{"compound": "TlMnICl2", "space_group": "No. 11", "method": "r2SCAN+U+rVV10", "electron effective mass along a direction 6° from [001] [mₑ]": 0.54, "effective electron mass in the b direction [mₑ]": 1.6, "m_e* (6° from a*) [mₑ]": 2.4}
{"compound": "4H-SiC", "space_group": "No. 186", "system": "Ge-on-Si substitution adjacent to a vanadium-on-Si substitution", "method": "DFT-r2SCAN", "ε(+/0) − E_v [eV]": 1.00, "acceptor ionization energy (0/-) [eV]": 1.80}
{"compound": "C28H16Cu2FeN12", "space_group": "P-1", "system": "Si on N's site, site 2i at 0.12 0.09 0.86", "method": "r2SCAN+rVV10 with HSE06 band edges", "acceptor ionization energy (0/-) [eV]": 1.43, "E_c − ε(0/-) [eV]": 1.29}
{"compound": "Sc5Ga2Sb", "space_group": "I4/mcm", "method": "DFT-r2SCAN", "maximum magnetic moment on an individual atom [Bohr magnetons]": 0.31, "magnetization [T]": 0.14, "abs(P(E_F)) [%]": 70, "E(lowest non-FM order) − E(FM) [meV per magnetic atom]": 9}
{"compound": "gittinsite (CaZrSi2O7)", "method": "GW (G0W0 from r2SCAN)", "computed bandgap [eV]": 7.79}
{"compound": "Pt3Bi2S2", "space_group": "No. 199", "method": "DFT-r2SCAN", "Fermi-level DOS projected onto Pt 5d orbitals (per eV per Pt atom)": 0.12, "Fermi-level DOS projected onto Bi 6s orbitals (per eV per Bi atom)": 0.022, "Fermi-level DOS projected onto Bi 6p orbitals (per eV per Bi atom)": 0.31, "Fermi-level DOS projected onto S 3p orbitals (per eV per S atom)": 0.078}
{"compound": "MoNiP8", "space_group": "No. 163", "method": "DFT-r2SCAN", "mean Mo Bader volume [Å3]": 13.9, "mean Ni Bader volume [Å3]": 10.6, "mean P Bader volume [Å3]": 15.4}
{"compound": "Cu3Se2Cl", "space_group": "No. 9", "method": "DFT-r2SCAN", "resistivity–mean free path product along the worst axis [×10⁻¹⁶ Ω m²]": 24.6}
{"compound": "CdGaON", "space_group": "No. 29", "system": "H(i)", "method": "DFT-HSE06", "ε(+/0) − E_v [eV]": 1.63, "donor ionization energy (+/0) [eV]": 0.02}
{"compound": "SrSi", "space_group": "No. 62", "method": "DFT-r2SCAN", "formation enthalpy [eV atom⁻¹]": -0.54, "lab value": "SrSi (Cmcm): formation enthalpy -103.4 kJ/mol (powder, 298 K, Knudsen effusion mass spectrometry and weight loss)"}
{"compound": "Ca2MnIr4P3", "space_group": "No. 115", "method": "DFT-r2SCAN", "resistivity–mean free path product along the worst axis [×10⁻¹⁶ Ω m²]": 45.9}
{"compound": "AlRuF6", "space_group": "No. 148", "method": "r2SCAN shifted to the HSE06 gap", "photon energy hν at the 1 per micron onset of direct absorption [eV]": 2.87, "computed optical absorption onset relative to E_g [eV]": 0.04, "photon energy hν at the 10 per micron onset of direct absorption [eV]": 6.79, "α_direct at λ = 589 nm [per μm]": 0.00, "limiting efficiency of a 0.5-micrometre-thick solar cell based on the direct absorption spectrum [%]": 1.5}